At the rVV10 level, TiSn4S4Se6 (P3m1) (at 4 GPa) (remark: without LO-TO splitting) shows an ω_max(Γ) of 321 cm-1.
According to DFT-r2SCAN, ordered Rb0.5K0.5BF4 (R-3m) has an energy above the ground-state hull of 8 meV per atom, an atomization energy per atom of 5.00 eV per atom and a ρ of 2.86 g/cc.
According to HSEsol, Ta3VC2P2 (P-3m1) has a calculated electronic band gap of 0.00 eV.
According to r²SCAN+U, CuKPO4 (Pbca) has an average copper spin moment with its induced spin polarisation included of 1 Bohr magnetons.
At the r²SCAN+rVV10 level, Sc2PuI6 (C2/m) shows an average volume per atom of 34.9 Å^3/atom.
According to DFT-HSE06, PtMgTe2 (Immm) has a calculated electronic band gap of 0.00 eV.
According to SevenNet-0 (machine-learned potential), Sc6TeSe12 (R-3) has a shear modulus (VRH average) of 14.40 GPa, an isotropic Young's modulus in the Voigt–Reuss–Hill (VRH) scheme of 39.77 GPa, a second-order elastic constant C11 of 78.24 GPa, a second-order elastic constant C12 of 52.39 GPa, a second-order elastic constant C13 of 45.91 GPa and a second-order elastic constant C33 of 62.91 GPa.
At the r²SCAN + spin-orbit coupling level, NbCu3Se2S2 (Cmm2) shows an undoped electrical conductivity over relaxation time at 900 K of 0.00052 ×10¹⁸ per Ω m s.
According to DFT-r2SCAN, crystalline Zr3TaC4 in contact with a-Al2O3, with 4.5 O/nm² at the interface (remark: a learned potential made the glass) has a vacuum work function of the separated metal slab of 4.571 eV.
According to DFT-PBEsol, the (100) surface of K2LiScCl6 (I4/m) (13.8 Å film) has a CBM depth below vacuum of 3.68 eV.
At the DFT-r2SCAN level, LuCo2 (P63/mmc) shows a maximum local magnetic moment of 1.68 Bohr magnetons, a saturation magnetisation μ_0M_s of 0.68 T, a modulus of the electron spin polarization P(EF) of 44 % and a FM stabilisation energy against the most favourable competing order of 60 meV per magnetic atom.
At the DFT-r2SCAN level, the (11-20) facet of FeWP8 (P-31c) (outermost layer P, subsurface P and P) shows an average surface stress (fxx + fyy)/2 (positive in tension) of 2.2 N/m.
According to r²SCAN+rVV10, La6P5F (C2/m) (remark: metallic, and in good metals electrons carry most of the heat) has a ratio of bulk modulus to shear modulus of 1.69, a longitudinal sound velocity vL of 4.93 km s⁻¹, a transverse speed of sound of 2.83 km s⁻¹, a vm of 3.15 km s⁻¹, a θD of 315 K and a minimum lattice thermal conductivity of 0.67 W/(m·K).
At the DFT-HSE06 level, interstitial O (O_{i}) in glassy SrTiO3 (remark: this method missed its lab check; a learned potential made the glass) shows a 1σ site-to-site variation in the vertical trap level above EV, charge state change +1 to 0 of 0.36 eV, a 1σ site-to-site variation in the vertical trap level above EV, charge state change -1 to -2 of 0.49 eV and a 1σ site-to-site variation in the vertical trap level above EV, charge state change -2 to -1 of 0.20 eV.
According to r²SCAN with HSE06 band edges, a missing Zn atom (V_{Zn}) in petedunnite (ZnCaSi2O6) (in the growth that favours it most) (remark: further charges may be stable) has a defect formation energy E^f for a mid-gap Fermi level of 1.81 eV.
According to DFT-r2SCAN, Fe3N (C2221) has a magnetization M of 0.00 μB per atom. In experiments on Fe3N (P6322), the net moment is 1.5 μB/atom.